Computed values

C2H2K2N8O5 (Pnna)
functional: HSE
calculated minimum vertical gap between the valence and conduction bands: 2.50 eV
calculated SOC-corrected band gap: 2.50 eV

CeVSbO6 (P-31c)
functional: HSE
calculated minimum vertical gap between the valence and conduction bands: 1.45 eV
calculated SOC-corrected band gap: 1.29 eV

WSeS (tungsten sulfoselenide) (P-3m1)
functional: HSE
calculated minimum vertical gap between the valence and conduction bands: 1.22 eV
experiment: WSeS (alloy, P63/mmc): optical gap = 1.77 eV (1 layer, micro-photoluminescence peak)

Na2CoGaO4 (R-3m)
functional: HSE
calculated minimum vertical gap between the valence and conduction bands: 4.38 eV
calculated SOC-corrected band gap: 4.25 eV

HfCdBr6 (P-31c)
functional: HSE
calculated minimum vertical gap between the valence and conduction bands: 4.02 eV
calculated SOC-corrected band gap: 3.86 eV
calculated E_g^dir (with SOC): 3.86 eV

ZnK2Te2 (Ibam)
functional: HSE06+D3
calculated minimum vertical gap between the valence and conduction bands: 3.07 eV
calculated SOC-corrected band gap: 2.60 eV
ρ: 4.00 g/cm3
ΔE vs. competing phases: -43 meV atom⁻¹
experiment: band gap = 3.0 eV (powder, optical)

Ga2Ge3Se (I-4m2)
functional: HSE
calculated minimum vertical gap between the valence and conduction bands: 0.34 eV

Au2SrGeSe2S2 (C2)
functional: HSE
calculated minimum vertical gap between the valence and conduction bands: 1.59 eV
calculated SOC-corrected band gap: 1.39 eV
calculated E_g^dir (with SOC): 1.54 eV

GaAgTeS (Cc)
functional: HSE
calculated minimum vertical gap between the valence and conduction bands: 1.63 eV
calculated SOC-corrected band gap: 1.56 eV
calculated E_g^dir (with SOC): 1.56 eV

MnLiK2H6 (P-3m1)
functional: HSE
calculated minimum vertical gap between the valence and conduction bands: 2.87 eV

NpRbCl6 (P-31c)
functional: r²SCAN+rVV10
calculated minimum vertical gap between the valence and conduction bands: 1.08 eV

Rb2Fe4O7 (P-31m)
functional: HSE
calculated minimum vertical gap between the valence and conduction bands: 3.39 eV

C32H28N2S4 (P-1)
functional: HSE
calculated minimum vertical gap between the valence and conduction bands: 3.72 eV
calculated SOC-corrected band gap: 3.70 eV

high-temperature clinoenstatite (magnesium metasilicate)
functional: HSE
calculated minimum vertical gap between the valence and conduction bands: 6.74 eV
experiment: MgSiO3 (enstatite, Pbca): band gap = 8.8 eV (300 K, normal-incidence specular reflectance)

double perovskite strontium aluminum niobate
functional: PBE0
calculated minimum vertical gap between the valence and conduction bands: 5.37 eV

SnIn2Tl2I6 (C2/m)
functional: r²SCAN+rVV10
calculated minimum vertical gap between the valence and conduction bands: 1.84 eV
calculated SOC-corrected band gap: 1.53 eV

NpNa2Cs2S4 (C2/m)
functional: HSE
calculated minimum vertical gap between the valence and conduction bands: 2.78 eV

NH6AsO4 (I-42d)
functional: revPBE+D3
calculated minimum vertical gap between the valence and conduction bands: 4.52 eV

Ca2SrSbN (P4/mmm)
functional: HSE
calculated minimum vertical gap between the valence and conduction bands: 0.95 eV
calculated SOC-corrected band gap: 0.86 eV
calculated E_g^dir (with SOC): 0.86 eV

C23H22BrN3O3 (P1)
functional: HSE
calculated minimum vertical gap between the valence and conduction bands: 4.40 eV
calculated SOC-corrected band gap: 4.38 eV

Cd5O6H2 (P-3m1)
functional: HSE
calculated minimum vertical gap between the valence and conduction bands: 1.38 eV
calculated SOC-corrected band gap: 1.36 eV

AuAg2SbS4 (Pmn21)
functional: HSE
calculated minimum vertical gap between the valence and conduction bands: 1.52 eV
calculated SOC-corrected band gap: 1.49 eV
calculated E_g^dir (with SOC): 1.52 eV

LaGaGeO5 (Pbam)
functional: HSE
calculated minimum vertical gap between the valence and conduction bands: 4.71 eV

HgCuCsSe2 (Cmme)
functional: HSE
calculated minimum vertical gap between the valence and conduction bands: 2.59 eV
calculated SOC-corrected band gap: 2.10 eV
calculated E_g^dir (with SOC): 2.56 eV